Computed values

Cu3CoY4 (Pm) was studied in r²SCAN, where its mean atomic volume equals 21.2 Å3/atom.

Within r2SCAN+rVV10, SnP2S6 (R3) (T = 600 K) is found to have an upper cut-off frequency enclosing 50% of the integrated spectral thermal conductivity κ(ω) of 40 cm^-1 and an upper cut-off frequency enclosing 90% of the integrated spectral thermal conductivity κ(ω) of 81 cm^-1.

Within r2SCAN+rVV10, SnScCsI6 (P312) is found to have a n(I 5p) per atom summed over filled states of 5.4 and an occupied I 5p band center relative to the valence band maximum of -1.83 eV.

Within GGA-PBEsol, AlZn3ScO6 (R3m) (at a pressure of 4.5 GPa) is found to have a directionally averaged hole effective mass (harmonic mean) of 1.105 m_e.

Within r²SCAN, MnCoCa2Si2O10 (P-1) is found to have a magnetic moment per atom of 0.00 μ_B/atom.

La3Se2S (I4/mmm) was studied in r2SCAN+rVV10, where its mean net atomic charge of La from Bader analysis equals 1.55 e, its mean net atomic charge of Se from Bader analysis equals -1.52 e and its mean net atomic charge of S from Bader analysis equals -1.60 e.

Within PBE0, Ca9SrBa17O27 (P3m1) is found to have a calculated band-gap energy of 4.46 eV.

Within r2SCAN+SOC, a strontium dopant on a sodium site (SrNa) in Hf2NaN3 (P-3m1) (1 in every 4 substituted) is found to have a ΔE_sub of -0.39 eV.

Within r²SCAN, InMgF6 (Fm-3m) is found to have a Js of 0.089 T and a spin polarisation at the Fermi level of -100 %.

GaPdSr2 (R3m) was studied in r2SCAN+rVV10, where its B0 equals 23 GPa.

A neutral Rh-on-Pd antisite in Fe4RhPd4 (I4/mmm) (27-atom cell, from the pure elements) was studied in r²SCAN, where its E_f equals 0.03 eV.

Within r2SCAN+rVV10 shifted to the HSE06 gap, Cs2Ag2SeS (P21/m) is found to have a refractive index n for 589 nm light polarised at 15° to the c axis of 1.94, a refractive index at 589 nm in a direction 15° from the a axis of 2.03 and a refractive index for 589 nm light polarised parallel to the b-axis of 2.18.

Within r2SCAN+D4, alpha-SeO2 (at a pressure of 4.5 GPa) is found to have a strong-absorption onset (α = 10 μm⁻¹) of 4.291 eV, a reflectivity at 589 nm of 14.63 %, an optical constant n at 589 nm of 2.239, an Im(ñ) at 589 nm of 0.000, an optical constant n at 193 nm of 2.138 and an Im(ñ) at 193 nm of 1.399. In the lab, SeO2 (P42/mbc) at ambient pressure shows a refractive index of 1.76 (at 589 nm).

CuCrO4 (Imma) was studied in r2SCAN+rVV10, where its magnetic moment per atom equals 0.00 μ_B/atom.

Within r2SCAN shifted to the HSE06 gap+SOC, BiAuO2 (R-3m) is found to have a RI at 589 nm (polarization ⊥ c) of 2.81 and a refractive index at 589 nm for light polarized along c of 2.54.

LuB2C2 (P4/mbm) was studied in r²SCAN, where its imaginary part of the interband dielectric function at 3 eV equals 4.7 and its imaginary part of the interband dielectric function at 5 eV equals 4.9.

Within r²SCAN, Mn4Al13Si4 (F-43m) is found to have a magnetic moment per atom of 0.08 μ_B/atom.

InLiSeS (I212121) was studied in vdW-DF3-opt2, where its mean atomic volume equals 24.3 Å3/atom.

Within r2SCAN+rVV10, GeSi6C3 (R3m) (at 1.5 GPa) (remark: doubtful: the cell's symmetry or starting geometry may have kept it from a lower structure) is found to have a ΔV/V of -3.193 %.

C6H12FeN8O8 (P-1) was studied in r2SCAN+rVV10, where its calculated band-gap energy equals 1.51 eV.

Within r²SCAN, TiAcCsO4 (P21/m) is found to have an E_hull of 68 meV per atom, a cohesive energy of the solid of 6.03 eV/atom, a density of 5.16 g/cc and a ΔHf (incl. SOC) of -3.133 eV/atom.

B33 PdZr was studied in r²SCAN, where its axial strain εa (%) at a volume strain of 1% equals 0.55, its percent change in lattice parameter b per 1% change in volume equals 0.31 and its Δc/c0 in percent at a ΔV/V0 of 1% equals 0.14.

Tl3KBr6 (P21/c) was studied in r2SCAN+rVV10, where its me* equals 10.00 m_e.

The nitrogen interstitial (N_i) in non-crystalline TeO2 was studied in HSE (remark: this method failed its lab check; a learned potential made the glass; often metastable), where its SD of the (-1/-2) level above EV over sites equals 0.24 eV.

The hydrogen interstitial (H_i) in ZnBaPF (P4/nmm) (at the allowed chemical potentials that minimize its formation energy) was studied in r2SCAN with HSE06 band edges, where its defect formation energy with EF halfway between the VBM and CBM equals 1.08 eV.

Within GGA-PBEsol, Mg2SiO4 (Cmc21) (at 20 GPa) (remark: without LO-TO splitting) is found to have a maximum zone-center phonon frequency (no LO-TO splitting) of 956 cm^-1. Experiment gives Mg2SiO4 (spinel, Fd-3m) at ambient pressure a highest zone-centre phonon of 837 cm⁻¹ (powder, micro-Raman).

a (0 0 1)-oriented LaSbO4 surface (C2/c) (d_slab = 6.1 Å) was studied in r²SCAN, where its surface electron affinity equals 3.17 eV.

Interstitial Si in γ-Y2Si2O7 (P21/c) was studied in HSE, where its transition level ε(2+/4+) measured from the VBM equals 3.12 eV, its transition level ε(2+/4+) measured down from the CBM equals 3.61 eV, its transition level ε(+/2+) measured from the VBM equals 4.00 eV, its transition level ε(+/2+) measured down from the CBM equals 2.73 eV, its transition level ε(0/+) measured from the VBM equals 4.38 eV and its transition level ε(0/+) measured down from the CBM equals 2.34 eV.

A fluorine dopant on a sulfur site (FS) in NaKS (Pnma) (at the allowed chemical potentials that minimize its formation energy) was studied in r2SCAN with HSE06 band edges, where its E_f(q = +1, EF = E_VBM) equals -1.58 eV, its E_f(q = 0, EF = E_VBM) equals 1.31 eV and its E_f(q = -1, EF = E_VBM) equals 5.19 eV.

A neutral Al-on-W antisite in Nb6WAl (Pm-3) (32-atom cell) was studied in GGA-PBEsol, where its electronic density of states near the Fermi level (within about 0.4 eV) equals 0.907 states/eV per atom.

Within r²SCAN, Ti2Rh3Zn (P4/mmm) is found to have a Drude plasma energy ħΩ_p of 3.40 eV, a Fermi velocity vF (rms) of 3.29 ×10⁵ m/s, a product of resistivity and mean free path of 14.9 ×10⁻¹⁶ Ω m², a smallest intraband plasma frequency of 1.61 eV, a plasma frequency along the direction where it is highest of 4.01 eV and a ρ × λ (best axis) of 10.7 ×10⁻¹⁶ Ω m².

rhombohedral PrOF was studied in r²SCAN (remark: 4f levels left out), where its E_hull equals 0.0 meV per atom and its density equals 6.31 g/cc. Experimentally, PrOF (phase not stated) has a density of 6.4 g/cm³.